Simulation summary

formula  space group  system  theory  cell volume per atom [Å³/atom]  experimental value
Mg4HfPt5  P4/mmm  -  r²SCAN  16.1  -
Cu2Zn0.75Mg0.25SiSe4  Pmn21  configurationally random alloy  r²SCAN  21.3  -
CaMnN2  P21/c  -  r²SCAN  13.2  -
SrCa2LaPd  P4/mmm  -  r²SCAN  38.8  -
TiGeSb  P4/nmm  -  r²SCAN  18.8  volume = 18.76 Å³/atom (295 K, diffraction)
CaCu2Ga  R-3m  -  r²SCAN  18.9  -
TlBiS2  R-3m  under 2 GPa  GGA-PBEsol  25.1  TlBiS2 (R-3m) at ambient pressure: volume = 26.59 Å³/atom (295 K, diffraction)
Sc7SiS5  Cmcm  -  r²SCAN  18.5  -
LaMg2PtGe  I4mm  -  r²SCAN  21.8  -
EuPd  Cmcm  -  GGA-PBEsol  23.4  -
InSbSeTe2  C2/m  -  HSE06+D3(BJ)  28.3  -
Cu3MgNi4O12  Im-3  -  r2SCAN+U  9.0  -
C18H10Cl2As2  P21/c  -  HSE06+D3  12.8  -
Au2RuO6  C2/m  -  r²SCAN  14.0  -
AlTe  R-3m  -  HSE06+D3  29.5  -
Ac4Se3SBr4  I-42m  -  r²SCAN  33.9  -
β-MgPd3  Pm-3m  -  r²SCAN  15.2  -
C10H12N2  Cc  at 1.5 GPa  r2SCAN+D3(BJ)  7.9  C10H12N2 (Cc) at ambient pressure: volume = 8.86 Å³/atom (100 K, diffraction)
orthorhombic Zr2WO4(PO4)2  -  -  r²SCAN  15.8  -
W3Cr5  P4/mmm  -  mBEEF  12.8  -
ScHfCo2Al4  Amm2  -  r²SCAN  15.5  -
HfFe2Pd5  I4/mmm  -  r²SCAN  14.8  -
Bi2Sb2Te3Se3  R3m  -  r2SCAN+rVV10  31.1  -
Na2In2SeS3  C2  -  r2SCAN+rVV10  26.5  -